At the a Pourbaix diagram (r2SCAN, with tabulated energies of ions and oxides) level, AuBaO₂ in P4/mmm (pH: 7) shows a driving force to decompose in water at pH 7 and 1.23 V of 0.59 eV per atom, a share of its atoms other than O and H that dissolve or leave as gas at pH 7 and 1.23 V of 50 % and a volume of the solids with oxygen that it turns into at pH 7 and 1.23 V, over its own of 0.0.

At the r2SCAN meta-GGA level, Fe₈ZrSc₃ in R3m (remark: metallic, and in good metals electrons carry most of the heat) shows a bulk over shear modulus of 1.76, a longitudinal sound speed of 6.08 km/s, a transverse sound speed of 3.46 km/s, a mean sound speed of 3.84 km/s, a Debye temperature of 468 K and a minimum lattice thermal conductivity of 1.2 W/(m K).

According to r2SCAN meta-GGA, the N–vacancy complex (N_O–Vac_O) in wurtzite zinc monoxide in P6₃mc has a binding energy (positive if they attract) (N_O(0) + v_O(+2) → N_O–v_O(+2)) of 0.26 eV, a binding energy (positive if they attract) (N_O(-1) + v_O(+2) → N_O–v_O(+1)) of 1.04 eV and a binding energy (positive if they attract) (N_O(-1) + v_O(0) → N_O–v_O(-1)) of 0.09 eV.

At the r2SCAN+U level, LiMn₃P₃O₁₂ in C2/c shows an other spins edge below the valence band top of 1.27 eV and an other spins edge above the conduction band bottom of 2.35 eV.